DFT results

crystal & space group & system & method & result & experiment \\
\hline
fcc Cu & - & (001) plane strained biaxially by +1.5% & r²SCAN & volume per atom 11.5 Å³ per atom & unstrained Cu (Fm-3m): volume = 11.58 Å³/atom (diffraction) \\
Rb2TlInBr6 & Fm-3m, no. 225 & - & r2SCAN+rVV10 & electron density-of-states effective mass 0.77 m0; m*e along the lightest axis 0.31 m0; largest principal value of the conduction-band effective mass tensor 0.31 m0; vertical energy gap from the conduction band edge to the next band up 3.07 eV; hole DOS mass 2.01 m0; lowest hole effective mass in any crystal direction 0.58 m0 & - \\
Tl3(OH)2Cl & C2/m & - & vdW-DF-cx & formation energy per atom -0.85 eV atom⁻¹ & - \\
GaAlN2 & Pna2_1, no. 33 & - & GGA-PBE & modulus of elasticity in shear 112 GPa; elastic modulus 278 GPa & - \\
LaI3 & R-3, no. 148 & isolated sheet, 2-layer-thick film & PET-MAD-S 1.6+D3(BJ) (machine-learned potential) & cleavage energy 0.17 J/m2 & - \\
hexagonal close-packed Zr & - & under 3 GPa pressure & EAM (force field) & lowest Γ-point phonon frequency excluding acoustic modes (imaginary reported as negative) 80.80 cm⁻¹ & - \\
Ta2VCN2 & P3m1, no. 156 & - & GGA-PBEsol & bulk resistivity at room temperature 23.6 μΩ-cm & - \\
Ti3V3Si2B & P-62m & - & r²SCAN & theoretical density 4.98 g/cm3; cohesive energy of the solid 5.50 eV atom⁻¹; DOS(EF) 0.622 per eV per atom & - \\